1L-ZrSe2/IrTe2
functional: r2SCAN+rVV10
energy per unit area to separate the interface into unrelaxed slabs: 0.307 J m-2
height of the monolayer above the substrate surface: 3.289 Å
contact work function: 5.122 eV
E_vac(with sheet) − E_vac(without sheet): 0.070 eV

Hf2Ba3O7 in I4/mmm, tetragonal
functional: G0W0@r2SCAN, with spin-orbit coupling where it matters, averaged at 300 K, over all directions
average effective mass of holes in one-shot GW: 2.87 m_0

Si-I
functional: optPBE-vdW
threshold energy for strong absorption (10 per micrometer): 2.605 eV
reflectivity R(λ = 589 nm): 39.70 %
n(589 nm): 4.407
k at 589 nm: 0.000
n(193 nm): 0.796
k at 193 nm: 2.615
observed: refractive index = 3.4975 (diamond, at 1350 nm)

Fm-3m BaF2(111) on monolayer GaSe
functional: r2SCAN+rVV10
remark: an idealized interface; this method failed its lab check
reciprocal of the relaxed-ion interface capacitance per unit area: 6.0 m²/F
relaxed-ion interfacial contribution to the equivalent oxide thickness: 2.1 Å

SnPtY in P-62m, hexagonal
functional: r2SCAN meta-GGA
450 nm reflectance: 44 %
550 nm reflectance: 49 %
633 nm reflectance: 53 %
650 nm reflectance: 55 %

IrTe2 in C2/m, monoclinic
functional: r2SCAN meta-GGA
mean ε2 over 800–2500 nm (interband only, no Drude term): 16

Bi2Te3 in Immm
functional: HSE06 hybrid DFT
remark: without spin-orbit coupling
calculated band gap: 0.2 eV
observed: Bi2Te3 (rhombohedral tetradymite, R-3m): band gap = 0.13 eV (earlier experiments)

Ni2BaP2 in I4/mmm, tetragonal
functional: r2SCAN meta-GGA
intraband plasma frequency Ω_p: 5.0 eV
v_F,rms: 0.52 ×10⁶ m/s
D(E_F) including both spins: 0.65 per eV per atom
λ_e-ph: 0.65
electron–phonon transport coupling constant λ_tr: 0.74
energy below which phonons contribute 50% of the transport coupling constant λ_tr: 14 meV

Nb2MgBa3O9 in P-3m1, trigonal, Al substituting for Mg, growth conditions most conducive to defect formation
functional: r2SCAN with HSE06 band edges
remark: further charges may be stable
formation energy at the VBM for charge state +1: -3.67 eV

V3Hf2Si4 in P21/c, monoclinic
functional: r2SCAN meta-GGA
free-carrier plasma frequency: 2.80 eV
r.m.s. Fermi speed: 3.06 ×10⁵ m/s
ρ_0λ product: 20.3 ×10⁻¹⁶ Ω m²
smallest intraband plasma frequency: 2.58 eV
maximum Drude plasma frequency: 3.01 eV
ρλ along the most favorable axis: 18.4 ×10⁻¹⁶ Ω m²

a-BiNbTeOx (Bi:Nb:Te = 16:15:69)
functional: r2SCAN with HSE06's shift
remark: a learned potential made the glass
calculated optical gap E_opt from Tauc extrapolation: 3.489 eV
n at 633 nm: 2.242

Pd3La2P in Fmmm, orthorhombic
functional: r2SCAN meta-GGA
unscreened Drude plasma frequency ħω_p: 2.32 eV
minimum unscreened plasma energy over polarizations: 1.51 eV
energy of the lowest-lying plasmon: 11.26 eV
percentage of solar radiation absorbed by an opaque slab: 48 %
daylight transmittance of a 10 nm film: 31 %
hyperbolic bandwidth: 0.00 eV

C13H9ClO4 in P21, monoclinic
functional: r2SCAN+rVV10
E(VB) − E(VB−1): 0.00 eV

Fe2PtPdNi2 in P4/mmm
functional: SevenNet-l3i5 (machine-learned potential)
cell volume per atom: 13 A^3/atom

AuAgBa4 in C2/c, monoclinic
functional: r2SCAN+rVV10
EFG tensor eigenvalue V_zz for Ag: -0.68 ×10²¹ V/m²
electric field gradient asymmetry η at the silver nucleus: 0.49

AmFrSe2 in R-3m, rhombohedral
functional: r2SCAN+rVV10
magnetic moment on the americium atom: 6.02 Bohr magnetons
magnetic moment on the selenium atom: -0.14 Bohr magnetons